DFT results

Task: estimate the HSE06 result for tetragonal FrLi2I3 [P-4m2].
Answer: computed min. direct gap 4.89 eV, computed band gap with SOC 4.55 eV and computed min. direct gap (incl. SOC) 4.55 eV

Q: What does HSE06 give for BaPb3Te4 [R-3m]?
A: The computed min. direct gap is 1.55 eV.

Q: What does r²SCANh give for orthorhombic LiGaTe2 [Pna21]?
A: The computed min. direct gap is 2.72 eV, the computed band gap with SOC is 2.20 eV, the volumetric mass density is 4.59 g/cm³ and the ΔE vs. competing phases is -29 meV per atom.
When LiGaTe2 (chalcopyrite, I-42d) is measured, the band gap is 2.31 eV.

Task: estimate the HSE06 result for Rb2Rh(CO3)2 [C2/m].
Answer: computed min. direct gap 2.50 eV

Task: estimate the r2SCAN result for orthorhombic Sr2GeO4 [Ama2].
Answer: computed min. direct gap 3.97 eV

Task: estimate the HSE06 result for arsenopyrite-type RhSb2.
Answer: computed min. direct gap 0.27 eV, computed band gap with SOC 0.15 eV and computed min. direct gap (incl. SOC) 0.28 eV

Task: estimate the HSE06 result for monoclinic Eu3Os2O10 [C2/m].
Answer: computed min. direct gap 0.59 eV

Q: What does HSE06 give for AgIrF6 [I-4m2]?
A: The computed min. direct gap is 2.10 eV.

Q: What does GW (G₀W₀@r²SCAN) give for tetragonal Sr3In2O6 [I4/mmm]?
A: The computed min. direct gap is 3.58 eV, the quasiparticle renormalization factor Z at the VBM is 0.77, the quasiparticle residue at the bottom of the conduction band is 0.83, the computed band gap with SOC is 2.82 eV and the computed min. direct gap (incl. SOC) is 3.58 eV.

Q: What does HSE06 give for Na4MgGe2Se6 [C2]?
A: The computed min. direct gap is 2.87 eV and the computed band gap with SOC is 2.80 eV.
As measured, it has a band gap of 2.53 eV and a band gap of 2.53 eV (UV-vis-NIR diffuse reflectance).

Q: What does HSE06 give for orthorhombic Cs2NaInBi2 [Ibam]?
A: The computed min. direct gap is 0.88 eV, the computed band gap with SOC is 0.19 eV and the computed min. direct gap (incl. SOC) is 0.30 eV.

Q: What does HSE06 give for 2H-WSe2 [P63/mmc]?
A: The computed min. direct gap is 1.94 eV.
In experiments on it, the smallest direct gap is 1.71 eV (2H, 77 K, A exciton transition energy, exciton binding not added).